DFT results

monoclinic Ag2BaSiTe2S2 [C2]
functional: r²SCAN+rVV10
calculated band gap: 1.0 eV

(10-2) monoclinic thulium pentaphosphide surface [P21/m], top layer a half-occupied layer of P, then TmP2, from the bulk band edges
functional: HSE06 hybrid DFT
remark: 4f levels left out
surface electron affinity: 4.8 eV

YAl2 [P6/mmm]
functional: DFT (PBEsol)
formation energy: -0.5 eV/atom
measured: YAl2 (Fd-3m): formation enthalpy = -160 kJ/mol, or -0.554 eV per atom (at 298 K, by high-temperature Calvet calorimetry)

monoclinic MoNb2HfC4 [C2/m], +1.5% strain along [001], no Poisson relaxation
functional: r2SCAN meta-GGA
mean distance to the nearest neighbour: 2.219 Å
shortest distance from Nb to its first shell of neighbours: 2.201 Å
longest distance from Nb to its first shell of neighbours: 2.320 Å

orthorhombic Cr3V2ZrNb6 [Cmmm]
functional: HSE06 hybrid DFT
volume: 16 Å³/atom

hexagonal AgZr5Ge3 [P63/mcm]
functional: r2SCAN meta-GGA
interband ε2 (3 eV): 13
interband ε2 (5 eV): 13

tetragonal Mg5Ag [I4/mcm]
functional: TM
calculated band gap: 0.0 eV

monoclinic Zn11AgZr [C2/m]
functional: r2SCAN meta-GGA
remark: metallic, and in good metals electrons carry most of the heat
bulk over shear modulus: 1.77
longitudinal sound speed: 4.89 km/s
transverse sound speed: 2.78 km/s
mean sound speed: 3.09 km/s
Debye temperature: 373 K
minimum lattice thermal conductivity: 0.96 W/(m K)

Y3Ga4Ge2 [P-62m]
functional: r2SCAN meta-GGA
reflectance (450 nm): 59 %
reflectance (550 nm): 55 %
reflectance (633 nm): 62 %
reflectance (650 nm): 63 %

tetragonal AlNi4Ca2Si3 [P-4m2]
functional: r2SCAN meta-GGA
mean Bader basin volume (Ca): 12.4 Å³
mean Bader basin volume (Ni): 17.1 Å³
mean Bader basin volume (Al): 8.1 Å³
mean Bader basin volume (Si): 17.1 Å³

monoclinic InSb3Se2Te4 [Pm]
functional: r²SCAN+D3(BJ)
remark: doubtful
mean electron effective mass: 0.25 m_e

Cs3ScPu2Te6 [C2/m]
functional: r²SCAN+rVV10 shifted to the HSE06 gap
refractive index at long wavelengths: 2.44
electronic permittivity: 5.93
refractive index at 589 nm: 2.73
birefringence at long wavelengths: 0.192
birefringence at 589 nm: 0.410
onset of direct absorption at 1 per μm: 2.07 eV

tetragonal Tl2RbCsCl8 [I-4]
functional: r²SCAN+rVV10 shifted to the HSE06 gap
refractive index at long wavelengths: 1.74
electronic permittivity: 3.03
refractive index at 589 nm: 1.79
birefringence at long wavelengths: 0.017
birefringence at 589 nm: 0.018
Abbe number: 21

cubic VRb6Cl8 [Fm-3m]
functional: r²SCAN+U+rVV10
mean Bader charge (Rb): 0.86 e
mean Bader charge (V): 1.46 e
mean Bader charge (Cl): -0.82 e

rhombohedral UCuBi2S6 [R3]
functional: r²SCAN+rVV10 shifted to the HSE06 gap
refractive index at long wavelengths: 3.05
electronic permittivity: 9.31
refractive index at 589 nm: 3.73
birefringence at long wavelengths: 0.199
birefringence at 589 nm: 0.366
onset of direct absorption at 1 per μm: 2.17 eV

tetragonal Al3Ir4Ti [I4/mmm]
functional: r2SCAN meta-GGA
mean Bader charge (Ti): 1.61 e
mean Bader charge (Ir): -2.07 e
mean Bader charge (Al): 2.22 e

monoclinic HfYSr2O6 [P21/c]
functional: r2SCAN meta-GGA
resistivity times mean free path along worst axis: 58.3 ×10⁻¹⁶ Ω m²
spin polarisation of current: -100 %

rhombohedral strontium monouranate, hole carriers
functional: r²SCAN with spin–orbit coupling
Seebeck coefficient at 300 K (doping 1e+18 per cm³): 745 μV/K
Seebeck coefficient at 300 K (doping 1e+19 per cm³): 547 μV/K
Seebeck coefficient at 300 K (doping 1e+20 per cm³): 350 μV/K
Seebeck coefficient at 300 K (doping 1e+21 per cm³): 161 μV/K

ScMoO4Br [C2/m]
functional: r2SCAN meta-GGA
electron density of states mass: 1.7 m_e
effective density of conduction states at 300 K: 5.6e+19 per cm³
distance to the next conduction band: 0.13 eV
hole mass: 4.7 m_e
hole density of states mass: 6.3 m_e
effective density of valence states at 300 K: 4e+20 per cm³

monoclinic Ti2CoS4 [C2/m]
functional: PBEsol+DMFT at 600 K with a fixed double counting
magnetic ions' share of the states at the poorer edge of the gap by DMFT, taken as 0 if there is no gap or a wide band sets it: 0.00 %

Bi2(AsO5)(OH) [Cm]
functional: r2SCAN meta-GGA
electrons per atom (filled shells, As 4s): 0.6
band centre from the valence band top (filled shells, As 4s): -9.11 eV
electrons per atom (filled shells, As 4p): 1.2
band centre from the valence band top (filled shells, As 4p): -5.31 eV
electrons per atom (filled shells, O 2p): 5.0
band centre from the valence band top (filled shells, O 2p): -2.74 eV

Y2Mg3Ga2 [C2/m]
functional: r2SCAN meta-GGA
states at the Fermi level: 0.64 per eV per atom

monoclinic C20H4F10O6 [P21/c], missing F atom, crystallographic site 4e, x/a = 0.1, y/b = 0.03, z/c = 0.67
functional: DD-RSH-CAM
transition level above valence band (+1/0): 1.43 eV
transition level below conduction band (+1/0): 5.52 eV
transition level above valence band (0/-1): 4.77 eV
transition level below conduction band (0/-1): 2.18 eV

K2Cu2UTe4 [C2/m]
functional: r²SCAN+rVV10
quadrupole coupling size (Cu): 7.60 MHz
highest NQR line (Cu): 4.30 MHz

monoclinic NbAgSrO4 [Cc]
functional: r2SCAN meta-GGA
density: 5.77 g/cm³
energy above competing phases: 20 meV/atom
cohesive energy: 5.74 eV/atom

YIrGe2 [Immm]
functional: r2SCAN meta-GGA
highest mode slope: 3.5 cm-1/GPa
highest mode Gruneisen parameter: 1.74
least Gruneisen parameter of modes from 50 cm-1: 0.2
bulk modulus: 133 GPa

cubic vanadium(II) oxide [F-43m]
functional: r2SCAN meta-GGA
remark: not the ground state
net magnetic moment: 1.2 μB/atom

Ba2Ca2BiPO [I4mm], electrons
functional: r²SCAN with spin–orbit coupling
remark: The undoped crystal's own electrons and holes change the coefficient by 10 μV/K or more up to 10¹⁸ per cm³ at 300 K, up to 10¹⁹ at 600 K and up to 10¹⁹ at 900 K, and the second set's often at heavier doping and lower temperature too. Those values hang on the gap, and on giving electrons and holes the same relaxation time. r2SCAN usually makes a gap too narrow. HSE06 gives these bands a gap of 0.37 eV
Seebeck coefficient at 600 K (doping 1e+18 per cm³): -63 μV/K
Seebeck coefficient at 600 K (doping 1e+19 per cm³): -200 μV/K
Seebeck coefficient at 600 K (doping 1e+20 per cm³): -97 μV/K

KGaPu2Cl8 [P2/m]
functional: r²SCAN+U
field gradient Vzz (K): 1.48 ×10²¹ V/m²
field gradient's asymmetry (K): 0.07
quadrupole coupling size (K): 2.16 MHz
highest NQR line (K): 1.08 MHz
field gradient Vzz (Ga): 2.82 ×10²¹ V/m²
field gradient's asymmetry (Ga): 0.13

tetragonal Sn4GaPd3Ba2 [P-4m2]
functional: r2SCAN meta-GGA
resistivity times mean free path along worst axis: 43.4 ×10⁻¹⁶ Ω m²

monoclinic Pt2CoLa6Br3 [C2/m]
functional: r²SCAN+rVV10
electrons per atom (filled shells, Pt 5d): 8.8
band centre from the Fermi level (filled shells, Pt 5d): -4.01 eV
electrons per atom (filled shells, Br 4p): 5.4
band centre from the Fermi level (filled shells, Br 4p): -5.84 eV

rhombohedral Sc8CAs3S3 [R-3m]
functional: r2SCAN meta-GGA
elastic constant (C11): 162 GPa
elastic constant (C12): 42.5 GPa
elastic constant (C13): 55.9 GPa
elastic constant (C33): 159 GPa
elastic constant (C44): 73.6 GPa
elastic constant (C14): -15.1 GPa